Measured properties

- AgH6C6NO2 (P21/c, 64 atoms per cell, 150 K, diffraction): conventional cell volume (lab-measured) 652.8 Å³, or 10.20 Å³ per atom
- Fe3P (tetragonal schreibersite-type, I-4, Z = 8, single crystal, 300 K, X-ray diffraction): conventional cell volume (lab-measured) 370.4 Å³, or 11.57 Å³ per atom
- Mg2SiO4 (Imma, 56 atoms per cell, single crystal, single-crystal diffraction at zero pressure): conventional cell volume (lab-measured) 539.3 Å³, or 9.63 Å³ per atom
- Y2H2C (P-3m1, Z = 1, diffraction): conventional cell volume (lab-measured) 69.41 Å³, or 13.88 Å³ per atom
- Bi3Sr (L1_2, Pm-3m, Z = 1): conventional cell volume (lab-measured) 128.2 Å³, or 32.04 Å³ per atom
- Ba3Dy2P4S16 (Pbcn, Z = 4, 293 K, diffraction): conventional cell volume (lab-measured) 2472 Å³, or 24.72 Å³ per atom
- LaAlO3 (trigonal, R-3c, hexagonal axes, 30 atoms per cell): conventional cell volume (lab-measured) 331.4 Å³, or 11.05 Å³ per atom
- CuAlO2 (delafossite, R-3m, hexagonal axes, Z = 3, single crystal, hexagonal setting, single-crystal X-ray diffraction): conventional cell volume (lab-measured) 119.4 Å³, or 9.95 Å³ per atom
- TiCo (Pm-3m, Z = 1): conventional cell volume (lab-measured) 26.76 Å³, or 13.38 Å³ per atom
- CsCdCl3 (P63/mmc, 30 atoms per cell): conventional cell volume (lab-measured) 873.6 Å³, or 29.12 Å³ per atom
- Rb2Mo9S11 (R-3c, hexagonal axes, Z = 6, 293 K, diffraction): conventional cell volume (lab-measured) 2724 Å³, or 20.64 Å³ per atom
- Ag2AsS2 (Pc, Z = 8, diffraction): conventional cell volume (lab-measured) 842 Å³, or 21.05 Å³ per atom
- CuP2H4O4 (P21/c, 22 atoms per cell, 100 K, diffraction): conventional cell volume (lab-measured) 235.5 Å³, or 10.71 Å³ per atom
- Mn4Si4SnB2H2O18 (P-1, 31 atoms per cell, diffraction): conventional cell volume (lab-measured) 339 Å³, or 10.94 Å³ per atom
- V2Te2O9 (Fdd2, Z = 8, diffraction): conventional cell volume (lab-measured) 1374 Å³, or 13.21 Å³ per atom
- UPTe (I4/mmm, Z = 4, powder, X-ray diffraction): conventional cell volume (lab-measured) 286.2 Å³, or 23.85 Å³ per atom
- SrCrSnP3O12 (R-3, hexagonal axes, Z = 6, diffraction): conventional cell volume (lab-measured) 1381 Å³, or 12.79 Å³ per atom
- ThS (rock-salt, Fm-3m, Z = 4): conventional cell volume (lab-measured) 183.3 Å³, or 22.91 Å³ per atom
- Gd2CoAl4Ge2 (I4/mmm, Z = 2, 295 K, powder X-ray diffraction): conventional cell volume (lab-measured) 334.8 Å³, or 18.60 Å³ per atom
- LaFeAsO (tetragonal ZrCuSiAs type, P4/nmm, Z = 2, powder, 300 K, diffraction): conventional cell volume (lab-measured) 142.3 Å³, or 17.79 Å³ per atom
- LaAgBi2 (tetragonal layered, CaMnBi2-type, P4/nmm, Z = 2, powder X-ray diffraction): conventional cell volume (lab-measured) 223 Å³, or 27.87 Å³ per atom
- SrC2O10N8H12Cl2 (P-1, Z = 2, 153 K, diffraction): conventional cell volume (lab-measured) 742.3 Å³, or 10.60 Å³ per atom
- As2Ru (Pnnm, 6 atoms per cell, diffraction): conventional cell volume (lab-measured) 99.63 Å³, or 16.61 Å³ per atom
- Mn7C3 (Pnma, 40 atoms per cell, 298 K, neutron powder diffraction): conventional cell volume (lab-measured) 378.3 Å³, or 9.46 Å³ per atom
- Cs2Na2B10O17 (C2/c, Z = 4, diffraction): conventional cell volume (lab-measured) 1515 Å³, or 12.22 Å³ per atom
- TmH2 (Fm-3m, 12 atoms per cell, diffraction): conventional cell volume (lab-measured) 131.9 Å³, or 10.99 Å³ per atom
- K4MnAs2S8 (P2/c, Z = 4, 293 K, diffraction): conventional cell volume (lab-measured) 1600 Å³, or 26.67 Å³ per atom
- Ag5Pb2O6 (P-31m, Z = 1, diffraction): conventional cell volume (lab-measured) 195.4 Å³, or 15.03 Å³ per atom
- C10H10Ru (Pnma, Z = 4, 292 K, diffraction): conventional cell volume (lab-measured) 815.3 Å³, or 9.71 Å³ per atom
- BP (F-43m, Z = 4, diffraction): conventional cell volume (lab-measured) 93.45 Å³, or 11.68 Å³ per atom
- B5H9 (P41, 112 atoms per cell, diffraction): conventional cell volume (lab-measured) 1040 Å³, or 9.29 Å³ per atom
- FeSi2 (tetragonal, P4/mmm, Z = 1): conventional cell volume (lab-measured) 37.25 Å³, or 12.42 Å³ per atom